Computed values

HSE06+D3 predicts that LaF3 (P6_3/mmc) has a ΔEf of -4.37 eV/atom. Measurements on LaF3 (P-3c1) find a formation enthalpy of -1732 kJ/mol.
r2SCAN predicts that Pb2Fe2OS2F2 (I4/mmm) (P = 6 GPa) has a lowest q = 0 optical phonon frequency ν_opt (minus sign if imaginary) of 54.57 cm-1.
N12 gives BaRu2Ga5 (Immm) (biaxially strained by +1% in the (001) plane) a mean density of states in a window of roughly ±0.2 eV centred on EF of 0.528 states/eV per atom.
r2SCAN gives LiC2Se2 (C2/m) an average electron effective mass of 0.53 m0.
r2SCAN with HSE06 band edges gives oxygen on the antimony site (O_{Sb}) in ZrRhSb (F-43m) (remark: further charges may be stable) a zero-phonon line for electron capture in charge state 0 of 0.82 eV, a relaxation energy for electron capture in charge state 0 of 0.06 eV, a luminescence band maximum for radiative capture of an electron by the defect with charge 0 of 0.76 eV and an emission FWHM at 300 K for electron capture in charge state 0 of 0.13 eV.
r2SCAN predicts that rocksalt RbBr (Fm-3m) has a mean atomic volume of 41.5 Å³ per atom. Experimentally, it has a volume of 40.65 Å³/atom (diffraction).
r2SCAN predicts that Zr6AuIn (Pm-3) has a free-carrier plasma energy without interband screening of 3.17 eV, a first (lowest) plasmon energy of 15.65 eV, a LSPR quality factor −ε′/ε″ (λ = 633 nm) of 0.79, a solar absorptivity of the opaque material of 33 %, a daylight transmission at 10 nm thickness of 23 % and a mean ε2 over 800–2500 nm (interband only, no Drude term) of 58.
r2SCAN gives Li2CdZrF8 (I-4) a vibrational free energy F_vib at T = 50 K of 55 meV atom⁻¹, a vibrational free energy F_vib at T = 100 K of 53 meV atom⁻¹, a vibrational free energy F_vib at T = 200 K of 43 meV atom⁻¹, a vibrational free energy F_vib at T = 298 K of 24 meV atom⁻¹, a vibrational free energy F_vib at T = 600 K of -71 meV atom⁻¹ and a vibrational free energy F_vib at T = 1000 K of -255 meV atom⁻¹.